DFT results

Within r²SCAN+U, Sr₂PuRuO₆ (space group P2₁/c) is found to have a volume of 13.9 Å³/atom.
Within DFT-r2SCAN, CeB₂C (space group R-3m) (no spin) is found to have a volume of 11.8 Å³/atom. In the lab, CeB2C (R-3m) shows a volume of 11.85 Å³/atom (diffraction).
Within DFT-r2SCAN, ScMn₂Ge₂ (space group I4/mmm) is found to have a volume of 16.6 Å³/atom.
Within DFT-PBEsol, AgInTe2 (space group P21) is found to have a volume of 33.1 Å³/atom. Experimentally, AgInTe2 (I-42d) has a volume of 33.02 Å³/atom (diffraction).
Within MACE-MPA-0 (machine-learned potential), Ta₂CrIr (space group P4/mmm) is found to have a volume of 15.4 Å³/atom.
IrIn₂Ga (space group I4₁/amd) was studied in DFT-r2SCAN, where its volume equals 30.0 Å³/atom.
C₁₃H₁₂O₂ (space group P-1) was studied in r²SCAN+rVV10, where its volume equals 8.9 Å³/atom.
Within HSEsol, Hf3ZrO2 (space group C2/m) is found to have a volume of 15.0 Å³/atom.
Within DFT-r2SCAN, Hf2TiSiC4 (space group P3m1) (at 4 GPa) is found to have a volume of 13.5 Å³/atom.
Within DFT-r2SCAN, Zr2CuB2 (space group Cmmm) is found to have a volume of 13.2 Å³/atom.
Within DFT-r2SCAN, Y3NiPd (space group R-3) is found to have a volume of 23.6 Å³/atom.
Within r²SCAN+rVV10, Li₂CeBr₆ (space group P-31m) is found to have a volume of 28.3 Å³/atom.
Within DFT-r2SCAN, NaBiHf2O6 (space group R3) (+3% uniaxial strain along [11-20]) is found to have a volume of 13.6 Å³/atom.
barite-type KClO₄ was studied in DFT-r2SCAN, where its volume equals 14.9 Å³/atom. In experiments on it, the volume is 14.80 Å³/atom (120 K, diffraction).
Gd₂Cu₂O₂SeS (space group P4mm) was studied in DFT-r2SCAN, where its volume equals 16.1 Å³/atom.
Within DFT-r2SCAN, MgHfIn (space group P6₃/mmc) is found to have a volume of 21.0 Å³/atom.
ZrSnS₂Se₂ (space group Cm) (-3% biaxial strain in the (010) plane) was studied in PET-MAD-S 1.6 (machine-learned potential), where its volume equals 24.5 Å³/atom.
Within DFT-PBEsol, YbRuIn₂ (space group Cmcm) is found to have a volume of 20.9 Å³/atom.
Within r²SCAN+rVV10, CaSnTeSe (space group P4/nmm) is found to have a volume of 29.3 Å³/atom.
Within DFT-HSE06, Cu₃NiO₆ (space group R3) is found to have a volume of 9.2 Å³/atom.
Within DFT-PBEsol, Cs₂KNaOI₂ (space group Immm) (+2.4% biaxial strain in the (001) plane) is found to have a volume of 38.0 Å³/atom.
C₁₇H₁₅ClO₅ (space group P-1) was studied in r²SCAN+rVV10, where its volume equals 9.5 Å³/atom.
BaNi4P2 (space group R-3m) was studied in DFT-r2SCAN, where its volume equals 15.2 Å³/atom.
Within DFT-r2SCAN, Hf2Zr4FeSn2 (space group Amm2) is found to have a volume of 21.1 Å³/atom.